Computed values

L12 CrPt₃, biaxially strained by +3% in the (110) plane
functional: DFT (r2SCAN)
average DOS within approximately ±0.2 eV of the Fermi level: 1.220 states/eV per atom
⟨v_F⟩: 3.291 10⁵ m/s
electron spin polarization in an energy window around E_F: 50.08 %
highest spin magnetic moment among all atomic sites: 2.995 Bohr magnetons
experiment: unstrained CrPt3 (Pm-3m): ordered moment 2.88 μB (for Cr, polarized neutron diffraction)